Calculations on anatase HfO2 with r²SCAN yield a bulk over shear modulus of 3.95, a longitudinal sound speed of 5.60 km/s, a transverse sound speed of 2.43 km/s, a mean sound speed of 2.75 km/s, a Debye temperature of 340 K and a minimum lattice thermal conductivity of 1.0 W/(m K). As measured, HfO2 (P21/c) has a Debye temperature of 484 K (polycrystal, from elastic constants, from sonic-resonance elastic moduli).